Mg4Cd4Se5Te3 (space group Pm), In substituting for Mg (site 2 of 4), 1 in 8 by hybrid DFT (HSE06) → calculated largest spacing between adjacent energy levels near the Fermi level 1.081 eV, calculated energy of the lowest unoccupied state relative to the highest occupied state 0.000 eV
zinc-blende magnesium telluride, Hf-on-Mg substitution (Hf_Mg), on 1 of 16 sublattice sites by hybrid DFT (HSE06) → calculated largest spacing between adjacent energy levels near the Fermi level 2.489 eV, calculated energy of the lowest unoccupied state relative to the highest occupied state 0.752 eV, net spin magnetic moment per cell 2 μB, maximum local spin moment 1.150 μB [measured: undoped MgTe (F-43m): band gap = 3.6 eV]
baddeleyite-type titanium dioxide (space group P2₁/c), Pd-on-Ti substitution (Pd_Ti), on 1 of 8 sublattice sites by evGW0@r2SCAN → calculated largest spacing between adjacent energy levels near the Fermi level 3.028 eV, calculated energy of the lowest unoccupied state relative to the highest occupied state 3.028 eV [measured: undoped TiO2 (anatase, I41/amd): band gap = 3.2 eV]
CdCr₂SnO₆ (space group R3) by DSH → calculated largest spacing between adjacent energy levels near the Fermi level 4.266 eV, calculated energy of the lowest unoccupied state relative to the highest occupied state 4.266 eV, maximum local spin moment 2.956 μB
NbW2ReSe8 (space group Imm2) by GFN1-xTB (tight binding) (remark: doubtful: it relaxed to a cell whose proportions differ from the given one's by over 8%) → calculated largest spacing between adjacent energy levels near the Fermi level 0.436 eV, calculated energy of the lowest unoccupied state relative to the highest occupied state 0.436 eV
In5Ga3P4As4 (space group Cm), neutral Ga vacancy (site 3 of 3), 32-atom cell by HLE16 (remark: doubtful: the moment doesn't fit the electron count, so bands are partly filled on this k-mesh) → calculated largest spacing between adjacent energy levels near the Fermi level 0.454 eV, calculated energy of the lowest unoccupied state relative to the highest occupied state 0.000 eV
strontium hafnate (SrHfO₃) (space group R3̄c), Nb-on-Hf substitution (Nb_Hf), on 1 of 6 sublattice sites by hybrid DFT (HSE06) → calculated largest spacing between adjacent energy levels near the Fermi level 3.305 eV, calculated energy of the lowest unoccupied state relative to the highest occupied state 1.168 eV, net spin magnetic moment per cell 1 μB, maximum local spin moment 0.537 μB [measured: undoped SrHfO3 (cubic perovskite, Pm-3m): band gap = 6.1 eV]
bismuth oxyselenide (Bi₂O₂Se) (space group I4/mmm), In-on-Bi substitution (In_Bi), doped with 25% indium by hybrid DFT (HSE06) → calculated largest spacing between adjacent energy levels near the Fermi level 1.857 eV, calculated energy of the lowest unoccupied state relative to the highest occupied state 1.857 eV
alpha-triphosphorus pentanitride (space group C2/c), As-on-P substitution (As_P) (site 2 of 2), doped with 8.33% arsenic by hybrid DFT (HSE06) → calculated largest spacing between adjacent energy levels near the Fermi level 4.938 eV, calculated energy of the lowest unoccupied state relative to the highest occupied state 4.938 eV [measured: P3N5 (amorphous): optical gap = 5.1 eV (film, approximate value)]
NiWO4 (space group P2/c), Ti substituting for W, 1 in 4 by DFT (r2SCAN) (remark: not the ground state) → calculated largest spacing between adjacent energy levels near the Fermi level 0.872 eV, calculated energy of the lowest unoccupied state relative to the highest occupied state 0.000 eV [measured: NiWO4 (P2/c): optical gap = 3.0 eV (from a Tauc plot that assumes an indirect gap, at room temperature, by optical absorption, on a platelet of compacted powder)]
KNaBi₂Ti₄O₁₂ (space group Amm2), Ge-on-Bi substitution (Ge_Bi) (site 2 of 2), on 1 of 4 sublattice sites by TASK → calculated largest spacing between adjacent energy levels near the Fermi level 2.070 eV, calculated energy of the lowest unoccupied state relative to the highest occupied state 2.070 eV
pyrochlore lanthanum stannate, K-on-La substitution (K_La), on 1 of 8 sublattice sites by hybrid DFT (HSE06) → calculated largest spacing between adjacent energy levels near the Fermi level 2.812 eV, calculated energy of the lowest unoccupied state relative to the highest occupied state 1.031 eV, net spin magnetic moment per cell 2 μB, maximum local spin moment 0.471 μB [measured: undoped La2Sn2O7 (cubic, Fd-3m): optical gap = 3.93 eV (hydrothermal powder, 13 nm crystallites, from absorption edge, UV-vis diffuse reflectance)]
Zr3S5Se (space group P1) by r2SCAN+D3(BJ) → calculated largest spacing between adjacent energy levels near the Fermi level 1.059 eV, calculated energy of the lowest unoccupied state relative to the highest occupied state 1.059 eV
vacancy-ordered double perovskite rubidium hafnium chloride by hybrid DFT (HSE06) → calculated largest spacing between adjacent energy levels near the Fermi level 5.478 eV, calculated energy of the lowest unoccupied state relative to the highest occupied state 5.478 eV
HgZn₂STe₂ (space group P3m1), neutral vacant Te site (Va_Te) (next to 3 Hg and 1 Zn), simulation box of 24 atoms by hybrid DFT (HSE06) → calculated largest spacing between adjacent energy levels near the Fermi level 0.671 eV, calculated energy of the lowest unoccupied state relative to the highest occupied state 0.671 eV
BiN₉ (space group P1̄), O-on-N substitution (O_N) (site 1 of 9), on 1 of 36 sublattice sites by HSE06+D3(BJ) → calculated largest spacing between adjacent energy levels near the Fermi level 2.716 eV, calculated energy of the lowest unoccupied state relative to the highest occupied state 0.000 eV